At the r2SCAN+rVV10 level, BaIr in P63/mmc shows an interband ε2 at 0.5 eV of 5.3, an interband ε2 at 0.75 eV of 8.6, an interband ε2 at 1 eV of 15, an interband ε2 at 1.25 eV of 15, an interband ε2 at 1.5 eV of 18 and an interband ε2 at 2 eV of 9.7.
According to HSE, lead substituting for indium (Pb_In) (site 1 of 6) in trigonal AlIn3N4 in #156 (on 1 of 18 sublattice sites) (remark: doubtful: it includes the strain energy of another functional's geometry) has a substitution energy E_sub of 2.31 eV.
At the HSE level, cubic In2CaO4 in #227 ((001) in-plane biaxial strain of -2.4%) shows a volumetric mass density of 5.661 g/cc, an average nearest-neighbor distance of 2.179 Å, a d_min(Ca–first shell) of 2.222 Å, a longest Ca–neighbour distance in the first coordination sphere of 2.222 Å and an out-of-plane strain normal to (001) of 3.256 %.
At the r2SCAN+rVV10 with HSE06 band edges level, F-43m InSb(100) on Aea2 Si2CN4(100) shows a hole barrier from InSb into Si2CN4 of 2.18 eV and an electron barrier from Si2CN4 into InSb of -3.50 eV.
According to B3PW91, tetragonal GaLaH4F2 in #139 has a calculated lowest direct band-gap energy E_dir of 4.212 eV.
According to r²SCAN, AlB4N4P in R3m (+2.4% shear strain between [11-20] and [1-100]) (remark: without LO-TO splitting) has a top zone-centre optical mode of 1156 1/cm.
According to PET-OMat-S (machine-learned potential), tetragonal ZnAgAu2 in #123 has a compression modulus of 111 GPa.
At the r2SCAN+rVV10 level, amorphous hafnium zirconium strontium oxide (Hf0.51Zr0.4Sr0.09O1.91) (remark: a learned potential made the glass; this method failed its lab check; its conductivities tend to be low) shows a 600 K thermal conductivity by the Allen-Feldman (AF) method of 0.995 W/m·K.
According to r2SCAN+rVV10, Pm-3m YPd3(110) on R-3m LiRhO2(10-14) has a minimum distance across the interface d_min of 2.15 Å and an interface dipole potential step ΔV of -0.87 eV.
According to r2SCAN+SOC, rock-salt LaSb in Fm-3m (remark: The undoped crystal's own electrons and holes change the coefficient by 10 μV/K or more up to 10²⁰ per cm³ at 300 K, up to 10²⁰ at 600 K and up to 10²⁰ at 900 K, and the second set's often at heavier doping and lower temperature too. Those values, of which some even have their sign reversed, hang on the overlap, and on giving electrons and holes the same relaxation time. r2SCAN can close a real gap. HSE06 gives these bands no gap) has a 300 K thermoelectric power (TEP) without doping of -15 μV K⁻¹, a 600 K thermoelectric power (TEP) without doping of -24 μV K⁻¹ and a 900 K thermoelectric power (TEP) without doping of -25 μV K⁻¹.
According to SevenNet-l3i5 (machine-learned potential), cubic AgBC4N4 in #215 has a V/N of 19.4 Å³/atom.
At the r2SCAN+U level, PtCrSbO6 in P42nm shows an average chromium spin moment with its induced spin polarisation included of 3 μ_B.
According to r2SCAN+rVV10 with HSE06 band edges, P4/nmm SrHCl(001) on I4/m Ba2CaWO6(001) has a hole barrier from SrHCl into Ba2CaWO6 of 0.303 eV and an electron barrier from Ba2CaWO6 into SrHCl of 1.10 eV.
According to HSE, F on O's site in Zn2SnO4 in P4122 (site 8d at 0.01 0.26 0.76) has an ε(1+/0) − Ev of 3.29 eV and an Ec − ε(1+/0) of 0.03 eV.
According to PBEsol+DMFT, tetragonal V2TaGe2 in #127 has a largest persistent d-electron local moment in the paramagnet of 0.281 μ_B, a largest instantaneous d-electron local moment of 1.879 μ_B and a quasiparticle mass enhancement of 1.256.
According to r²SCAN, the (001) face of tetragonal YGe in #141 (outermost layer Y, subsurface Ge) has a Δz of surface Y (positive away from the slab center) of -0.08 Å.
According to r²SCAN, monoclinic Sc2SSe2 in #12 has a V/N of 23.2 Å³/atom.
According to B3PW91, wurtzite ZnTe in #186 has a calculated lowest direct band-gap energy E_dir of 2.479 eV. When ZnTe (P63mc) is measured, the band gap is 2.3 eV (nanostructure, micro-photoluminescence of single nanowires at room temperature).
According to DFT-LDA, hexagonal GaFe2C in #194 (remark: not the ground state) has a net magnetization of 0.41 μB per atom.
According to r2SCAN+U, triclinic V3BaO8 in #2 has a B/G of 1.49, a longitudinal acoustic velocity of 4.78 km/s, a transverse acoustic velocity of 2.84 km/s, an average sound velocity of 3.14 km/s, a T_Debye of 395 K and a κph,min of 1.0 W/m·K.
At the r2SCAN with HSE06 band edges level, an oxygen monovacancy (V_O) in triclinic PbNa4O4 in #2 (Wyckoff 2i, at 0.01 0.69 0.62 in direct coordinates) (remark: further charges may be stable) shows a number of unpaired electrons in the +2 charge state of 0.00, a number of unpaired electrons in the +1 charge state of 1 and a number of unpaired electrons in the 0 charge state of 0.00.
According to r2SCAN with HSE06 band edges, Sr vacancy in scheelite-type SrMoO4 in I41/a (remark: further charges may be stable) has a number of unpaired electrons in the +4 charge state of 0.00, a number of unpaired electrons in the +1 charge state of 1, a number of unpaired electrons in the 0 charge state of 0.00, a number of unpaired electrons in the -1 charge state of 1 and a number of unpaired electrons in the -2 charge state of 0.00.
At the r²SCAN level, orthorhombic Sn2NiBa in #65 shows a Re εr at 633 nm wavelength of -0.81 and an ε2 at 633 nm of 12.
At the r2SCAN+U+rVV10 level, monoclinic RhCoKCl6 in #5 shows a DOS effective mass md* of the conduction band of 9.5 mₑ, a Nc at 300 K of 7.3e+20 per cm³, a CB1–CB2 separation within the CBM spin channel of 0.04 eV, an opposite-spin CB edge relative to the overall CB minimum of 0.01 eV, a valence-band hole effective mass of 5.7 mₑ and a hole DOS effective mass of 4.0 mₑ.